Computed values

When LaScTa₂O₈ [C2, no. 5] ((100) in-plane biaxial strain of -3%) is calculated with r2SCAN, the longest Sc–neighbour distance in the first coordination sphere is 2.553 angstrom and the lattice strain Δd/d0 of the (100) planes is 2.383 %.
We ran r2SCAN on LaBiSnO6 [P-31c] and found that its me* in the ab plane is 0.58 m_e and its c-axis electron effective mass is 0.80 m_e.
When Ca₆Pd₅In [Immm, no. 71] is calculated with r2SCAN, the formation energy per atom is -0.61 eV per atom.
We ran r2SCAN on YNi₆Ga₄ [P-6m2, no. 187] and found that its imaginary dielectric function ε2 (interband only) at 3 eV is 9.7 and its imaginary dielectric function ε2 (interband only) at 5 eV is 7.6.
When Rb₂Np₂SnSe₆ [C2/m, no. 12] is calculated with r²SCAN+rVV10, the average atomic basin volume of rubidium from Bader analysis is 29.5 Å^3, the average atomic basin volume of neptunium from Bader analysis is 20.6 Å^3, the average atomic basin volume of tin from Bader analysis is 24.2 Å^3 and the average atomic basin volume of selenium from Bader analysis is 38.1 Å^3.
When Ge0.75Sn0.25S (Pnma) is measured, the band gap is 1.4 eV (nanostructure, diffuse reflectance). We ran HSE06 on a statistically disordered mixed crystal of Sn₀.₂₅Ge₀.₇₅S [Pnma, no. 62] and found that its calculated band gap is 1.66 eV.
When Ra₂ZnWO₆ [Fm-3m, no. 225] is calculated with LDA, the hole effective mass mh* harmonically averaged over directions is 0.898 m_e, the GH is 55.43 GPa, the E_Hill is 148.0 GPa, the C11 is 184.2 GPa and the C12 is 132.4 GPa.
When TaVO₄ [C2/m, no. 12] (300 K) is calculated with r²SCAN+U, the phononic part of the thermal conductivity is 15 W/m-K, the isotopically pure lattice thermal conductivity is 15 W/m-K, the κ_lat (grain size 100 nm) is 8.1 W/m-K, the thermal diffusivity due to phonons is 6.0 mm²/s, the CV is 2.41 MJ/(m³ K) and the heat-capacity-weighted anharmonic phonon linewidth as a percentage of frequency is 1.3.
We ran HSE06 on KTm₂Cu₃Se₅ [Cmcm, no. 63] (remark: 4f levels left out) and found that its calculated band gap is 1.90 eV.
When KCr(CO₃)(PO₄) [P2₁, no. 4] is calculated with r²SCAN+U, the Cr NQCC (absolute value) is 27.4 MHz, the highest ν_NQR(Cr) is 13.7 MHz, the main component Vzz of the EFG tensor at C is 2.61 ×10²¹ V/m², the EFG asymmetry (C) is 0.68, the main component Vzz of the EFG tensor at P is -1.05 ×10²¹ V/m² and the EFG asymmetry (P) is 0.50.
When Ba2Nb2Se2OF2 [I4/mmm] is calculated with HSE06, the bulk modulus B0 is 82 GPa.
When Mg₂VSbO₆ [R3, no. 146] (300 K) is calculated with r2SCAN, the phonon frequency below which 50% of the heat is carried for a grain size of 100 nm is 110 cm-1 and the phonon frequency below which 90% of the heat is carried for a grain size of 100 nm is 297 cm-1.
We ran r²SCAN+rVV10 on La₈GeSe₄S₃ [R-3m, no. 166] and found that its 5d-projected local density of states at the Fermi level per eV per lanthanum atom is 0.67, its 4f-projected local density of states at the Fermi level per eV per lanthanum atom is 0.15, its 4s-projected local density of states at the Fermi level per eV per germanium atom is 0.002, its 4p-projected local density of states at the Fermi level per eV per germanium atom is 0.15, its 4p-projected local density of states at the Fermi level per eV per selenium atom is 0.068 and its 3p-projected local density of states at the Fermi level per eV per sulfur atom is 0.043.
When La₂MgHfO₆ [R-3, no. 148] is calculated with r2SCAN, the per-atom electron population of the occupied O(2p) states is 5.0 and the oxygen 2p band centre (filled states only, valence band top at zero) is -1.73 eV.
We ran r²SCAN+rVV10 on AgHg₂InS₄(101) [I-42m, no. 121] and found that its surface energy per unit area is 0.41 J/m².
We ran r²SCAN+rVV10 on Sr₂CaRh [Cmcm, no. 63] and found that its imaginary dielectric function ε2 (interband only) at 0.5 eV is 33, its imaginary dielectric function ε2 (interband only) at 0.75 eV is 35, its imaginary dielectric function ε2 (interband only) at 1 eV is 26, its imaginary dielectric function ε2 (interband only) at 1.25 eV is 20, its imaginary dielectric function ε2 (interband only) at 1.5 eV is 14 and its imaginary dielectric function ε2 (interband only) at 2 eV is 11.
When BaFe₃(PO₄)₃(010) [Imma, no. 74] (outermost layer a half layer of O, subsurface a half layer of BaPO₂, a half layer of O and FeO₂, from the bulk band edges) is calculated with r²SCAN+U, the surface ionization potential (IP) is 5.84 eV.
When PdSnS [P2₁3, no. 198] (600 K) is calculated with r2SCAN, the cubic anharmonic force as a percentage of the harmonic force at classical thermal displacements is 25, the 4ph percentage of the scattering rate of heat-carrying modes is 9 and the coherence contribution to lattice thermal conductivity in percent is 2.
We ran r2SCAN on Mg₅TaIr₆ [Immm, no. 71] and found that its density of states at the Fermi level is 0.33 per eV per atom.
We ran r²SCAN + SOC on NaSrBi [P-62m, no. 189] and found that its SOC-corrected r2SCAN band gap is 0.41 eV.
When BaCa₂BiAs [P4mm, no. 99] is calculated with r²SCAN+rVV10, the average atomic basin volume of barium from Bader analysis is 34.5 Å^3, the average atomic basin volume of calcium from Bader analysis is 17.1 Å^3, the average atomic basin volume of bismuth from Bader analysis is 73.7 Å^3 and the average atomic basin volume of arsenic from Bader analysis is 57.1 Å^3.
We ran r2SCAN on Sc2CoNiGa [Imm2] and found that its ωp is 3.50 eV, its Fermi velocity vF (rms) is 3.46 ×10⁵ m/s, its electrical resistivity times electron MFP is 14.8 ×10⁻¹⁶ Ω m², its minimum plasma frequency is 2.29 eV, its largest intraband plasma frequency is 4.40 eV and its best-axis ρλ is 10.0 ×10⁻¹⁶ Ω m².
We ran r2SCAN on CuPO3F [P-1] and found that its distance to the convex hull is 0.0 meV atom⁻¹, its energy of cohesion is 4.75 eV per atom and its crystal density is 3.38 g/cm³.
We ran r2SCAN on Ca₅PtGa₂ [I4/mcm, no. 140] and found that its 3d-projected local density of states at the Fermi level per eV per calcium atom is 0.45, its 5d-projected local density of states at the Fermi level per eV per platinum atom is 0.10, its 4s-projected local density of states at the Fermi level per eV per gallium atom is 0.029 and its 4p-projected local density of states at the Fermi level per eV per gallium atom is 1.03.